Calculated properties

PtS₂Cl₂ (space group C2/m), nanosheet, layer count 2 by HISS => surface ionization energy 7.84 eV
CaPdAu₂ (space group P4/mmm) by r2SCAN => interband ε2 (3 eV) 10, interband ε2 (5 eV) 4.6
LiGeSbTe3 (space group P3m1) by r²SCAN+rVV10 => field gradient's asymmetry (Sb) 0.00, quadrupole coupling size (Sb) 36.5 MHz, highest NQR line (Sb) 10.9 MHz
AuSn₃Te₂ (space group I4/mmm) by r²SCAN+rVV10 => plasma frequency 5.25 eV, rms Fermi velocity 8.95 ×10⁵ m/s, resistivity times mean free path 17.6 ×10⁻¹⁶ Ω m², lowest plasma frequency 4.99 eV, highest plasma frequency 5.73 eV, resistivity times mean free path along best axis 14.6 ×10⁻¹⁶ Ω m²
La₂ReO₅ (space group I4/m) by r²SCAN + spin-orbit coupling (remark: The undoped crystal's own electrons and holes change the coefficient by 10 μV/K or more up to 10¹⁹ per cm³ at 900 K, and the second set's often at heavier doping and lower temperature too. Those values hang on the gap, and on giving electrons and holes the same relaxation time. r2SCAN usually makes a gap too narrow. HSE06 gives these bands a gap of 1.98 eV) => undoped carriers of each sign (600 K) 2.1e+16 per cm³, undoped carriers of each sign (900 K) 1.3e+18 per cm³
Pb₄Zr₃TiO₁₂ (PZT 75/25) (space group P1) by r2SCAN => field gradient Vzz (Ti) 2.03 ×10²¹ V/m², field gradient's asymmetry (Ti) 0.29, quadrupole coupling size (Ti) 12.1 MHz, highest NQR line (Ti) 2.58 MHz
WNi₄ (space group I4/m) by PET-OMAD-S (machine-learned potential) => shear modulus (Hill average) 98.21 GPa, Young's modulus (Hill average) 259.3 GPa, elastic constant C11 343.2 GPa, elastic constant C12 172.3 GPa, elastic constant C13 201.8 GPa, elastic constant C33 322.8 GPa [observed: WNi4 (alloy, Fm-3m): Young's modulus = 253 GPa (film, nanoindentation)]
Sr₃ScBi₃ (space group C2/m) by r²SCAN+rVV10 => electron mass (at 4° from [10−1]) 0.53 m_e, electron mass (at 11° from [101]) 1.1 m_e, electron mass (along b) 3.6 m_e
Tl3La2PuTe6 (space group C2/m) by r²SCAN+rVV10 => electron density of states mass 13 m_e, effective density of conduction states at 300 K 1.2e+21 per cm³, distance to the next conduction band of its spin 0.02 eV, hole mass 0.44 m_e, hole density of states mass 0.43 m_e, effective density of valence states at 300 K 7.2e+18 per cm³
Rh5IrB4 (space group C2/m) by r2SCAN => formation energy -0.33 eV per atom
Ba₂O(SO₄) (space group I4/mcm) by r2SCAN => theoretical band gap 2.64 eV
Ag₂NiI₄ (space group Fmm2) by r²SCAN+U+rVV10 => distance to the next valence band of its spin 0.15 eV
MgZn3F8 (space group Cm), (010) surface, ending in MgZn3F8 over MgZn3F8 by r2SCAN => tensile surface stress averaged over directions 0.9 N/m
SrMgZnF₆ (space group P-31c), Er substituting for Sr (ErSr) by r²SCAN with HSE06 band edges => emission width at 300 K (hole capture at charge 0) 0.95 eV
Y2C3 (space group I-43d), (211) surface, ending in Y over C and C and, on the other side, ending in Y over Y and C by r2SCAN => mean surface energy 1.21 J/m², mean tensile surface stress averaged over directions 0.5 N/m
cubic perovskite STO by LDA => theoretical band gap 1.86 eV [observed: band gap = 3.2 eV (bulk)]
Fr2NaAs (space group P63/mmc) by r²SCAN+rVV10 => electrons per atom (filled shells, As 4s) 1.8, band centre from the valence band top (filled shells, As 4s) -8.58 eV, electrons per atom (filled shells, As 4p) 4.7, band centre from the valence band top (filled shells, As 4p) -0.40 eV
BaVSi2O7 (space group Cmcm) by r²SCAN+U => energy above hull 0.0 meV/atom, density 4.07 g/cm³ [observed: BaVSi2O7 (suzukiite, Ama2): density = 4.03 g/cm³ (from X-ray cell; natural, contains about 3.2% SrO)]
FeCo(110)/ScAlN₂(110) [wurtzite (10-10)] interface by r²SCAN+rVV10 (remark: this method failed a lab check: work of separation) => work of separation 2.42 J/m²
CuAlTeS (space group Cc), Mg substituting for Cu (MgCu) by HSE06 => transition level above valence band (+1/-1) 2.08 eV, transition level below conduction band (+1/-1) 0.40 eV
La₅Ir₂Au (space group I4/mcm) by r2SCAN => magnetisation 0.041 T, spin polarisation at Fermi level 13 %
amorphous Te₆₈Ge₂₅As₇ by r²SCAN with HSE06's shift (remark: a learned potential made the glass; this method failed a lab check: Tauc gap, between like materials) => theoretical Tauc gap 0.648 eV
Fe₆O₇ (space group P2₁/c), gap: own, wavelength: 589, thickness: 30 by r²SCAN+U => theoretical height of the onset of absorption above the band gap 0.36 eV, theoretical Kane energy of the transition across the least direct gap 0.00 eV, refractive index at 589 nm 2.52, birefringence at 589 nm 0.577
AuSn2 (space group R-3m) by MACE-MPA-0 (machine-learned potential) (remark: doubtful; without LO-TO splitting) => highest zone-center phonon frequency 99 cm⁻¹